DFT results

We ran r2SCAN on tetragonal Rb3MnBr5 (space group I4/mcm, no. 140) and found that its shear modulus is 7 GPa and its Young's modulus is 18 GPa.

When trigonal Na2Sr7O8 (space group P-3m1, no. 164) is calculated with r2SCAN+rVV10, the shear modulus is 56 GPa and the Young's modulus is 139 GPa.

We ran r2SCAN on orthorhombic Ca3PbF2 (space group Cmcm, no. 63) and found that its shear modulus is 27.3 GPa, its Young's modulus is 67.8 GPa, its Poisson ratio is 0.24, its density is 4.37 g/cm³, its hydrostatic bulk modulus is 43.0 GPa and its universal anisotropy index is 0.25.

We ran PBEsol on cubic Li2Au (space group Fm-3m, no. 225) and found that its shear modulus is 4 GPa and its Young's modulus is 12 GPa.

We ran r2SCAN+U+rVV10 on monoclinic Ni3Ti5Cl24 (space group C2/m, no. 12) and found that its shear modulus is 9 GPa and its Young's modulus is 23 GPa.

When orthorhombic HoNiGe3 (space group Cmmm, no. 65) is calculated with r2SCAN, the shear modulus is 67.6 GPa, the Young's modulus is 168 GPa, the Poisson ratio is 0.24, the density is 8.32 g/cm³, the hydrostatic bulk modulus is 107 GPa and the universal anisotropy index is 0.23.

We ran r2SCAN on monoclinic LuHf2O5I (space group P2_1/c, no. 14) and found that its shear modulus is 33 GPa and its Young's modulus is 83 GPa.

We ran r2SCAN on triclinic PdAl7W12O48 (space group P1, no. 1) and found that its shear modulus is 37 GPa and its Young's modulus is 82 GPa.

We ran r2SCAN on tetragonal Mg5Pd4Ga (space group P4/mmm, no. 123) and found that its shear modulus is 28.2 GPa, its Young's modulus is 76.5 GPa, its Poisson ratio is 0.36, its density is 6.33 g/cm³, its hydrostatic bulk modulus is 90.0 GPa and its universal anisotropy index is 8.8.

We ran r2SCAN on trigonal Nb4Ga2CN (space group P-3m1, no. 164) and found that its shear modulus is 96.0 GPa, its Young's modulus is 248 GPa, its Poisson ratio is 0.29, its density is 7.89 g/cm³, its hydrostatic bulk modulus is 197 GPa and its universal anisotropy index is 0.53.

When rhombohedral TaNb2VTe8 (space group R3m, no. 160) is calculated with r2SCAN+rVV10, the shear modulus is 22.8 GPa, the Young's modulus is 56.0 GPa, the Poisson ratio is 0.23, the density is 7.33 g/cm³, the hydrostatic bulk modulus is 29.3 GPa and the universal anisotropy index is 1.7.

When BN (space group F-43m) is calculated with r2SCAN, the shear modulus is 402 GPa and the Young's modulus is 897 GPa. Measurements on it find a shear modulus of 399 GPa (zincblende, single crystal, Brillouin scattering) and a Young's modulus of 847 GPa (cubic).

We ran r2SCAN on Rh2IrPt9 (space group P4/mmm) and found that its shear modulus is 85.8 GPa, its Young's modulus is 232 GPa, its Poisson ratio is 0.35, its density is 19.9 g/cm³, its hydrostatic bulk modulus is 265 GPa and its universal anisotropy index is 0.25.

We ran r2SCAN on monoclinic K2Ti2O5 (space group C2/m, no. 12) and found that its shear modulus is 33.2 GPa, its Young's modulus is 85.9 GPa, its Poisson ratio is 0.29, its density is 3.01 g/cm³, its hydrostatic bulk modulus is 62.8 GPa and its universal anisotropy index is 0.87.

When Cu20Fe2O13 (space group C2) is calculated with r2SCAN+U, the shear modulus is 9 GPa and the Young's modulus is 27 GPa.

When triclinic BaMnP2O7 (space group P-1, no. 2) is calculated with r2SCAN+U, the shear modulus is 27.5 GPa, the Young's modulus is 71.6 GPa, the Poisson ratio is 0.30, the density is 4.16 g/cm³, the hydrostatic bulk modulus is 52.4 GPa and the universal anisotropy index is 1.9.